CoPt2Pd5 (space group I4/mmm), spins ferromagnetic; DFT (PBEsol); volume: 14.2 Å³/atom
ZrMoSi (space group Pnma); r2SCAN meta-GGA; volume: 16.9 Å³/atom
Zr₃Ti (space group Cmcm); r2SCAN meta-GGA; volume: 22.0 Å³/atom
BaInCr2O8 (space group P-3); r2SCAN+U; volume: 15.3 Å³/atom
CuMg₂InSe₄ (space group I4̄); r2SCAN+rVV10; volume: 25.1 Å³/atom
Ni₁₂Ga₃As (space group P4/mmm); r2SCAN meta-GGA; volume: 11.1 Å³/atom
RbAcHgO3 (space group P21/m); r2SCAN meta-GGA; volume: 23.0 Å³/atom
Au₇Pd₂In₂ (space group C2/m); DFT (PBEsol); volume: 18.4 Å³/atom
Sr₂MgGa₃Ge₄ (space group P4̄m2); r2SCAN meta-GGA; volume: 22.2 Å³/atom
SrZn2Al2 (space group P4/mmm); DFT-LDA; volume: 19.2 Å³/atom
C12H11Br2CuN3 (space group P21); r2SCAN+rVV10; volume: 10.9 Å³/atom
Ag14InBi (space group P4/mmm); r2SCAN meta-GGA; volume: 18.4 Å³/atom
Ge4SeTe3 (space group Cm); HSE06 hybrid DFT; volume: 26.4 Å³/atom
BiAuO₂ (space group P2₁/m); r2SCAN+rVV10; volume: 17.1 Å³/atom
Mg2ZrRh (space group P4mm); DFT (PBEsol); volume: 19.1 Å³/atom
BaLaTi₂N₅ (space group P4/mmm); WC; volume: 14.0 Å³/atom
BaNa₂HfSe₄ (space group I4̄2m); r2SCAN meta-GGA; volume: 30.1 Å³/atom
Cs₂OsO₂Br₄ (space group I4/mmm); r2SCAN+rVV10; volume: 31.3 Å³/atom
Zr₄AuZn (space group P4/mmm); r2SCAN meta-GGA; volume: 20.7 Å³/atom
Cs₂Cu₂NpTe₄ (space group C2/m); r2SCAN+rVV10; volume: 32.9 Å³/atom
Gd2Ge2O7 (space group Fd-3m); r2SCAN meta-GGA; volume: 11.4 Å³/atom [measured: Gd2Ge2O7 (P1): volume 13.02 Å³/atom (diffraction)]
GeSiO₄ (space group I4₁md), +2% uniaxial strain along [110]; PET-OMat-S+D3(BJ) (machine-learned potential); volume: 8.8 Å³/atom
(NH4)3Cu4F11 (space group C2); r2SCAN+U; volume: 9.4 Å³/atom
PuSbOSe₂ (space group P4/nmm); r2SCAN+rVV10; volume: 22.3 Å³/atom
AgIn₃P₂Se₂ (space group P4̄m2); r2SCAN meta-GGA; volume: 26.9 Å³/atom
LuSc₃In₄ (space group I4/mmm); r2SCAN meta-GGA; volume: 22.9 Å³/atom
AgAu₃Al₄O₈ (space group Imm2); MACE-MPA-0 (machine-learned potential); volume: 11.5 Å³/atom
ZnGa₂Se₂S₂ (space group Cmm2), 1 + 1 superlattice; PET-OMAD-S (machine-learned potential); volume: 21.8 Å³/atom
LiTlZrF6 (space group P312); r2SCAN meta-GGA; volume: 17.1 Å³/atom
BaPb₂O₂S (space group P2₁/m); r2SCAN+rVV10; volume: 23.9 Å³/atom
ZnAs (space group Imm2); r2SCAN meta-GGA; volume: 20.4 Å³/atom [measured: ZnAs (Pbca): volume 19.49 Å³/atom (300 K, diffraction)]
Hg₄ZnSe₄Te (space group Imm2); r2SCAN meta-GGA; volume: 29.4 Å³/atom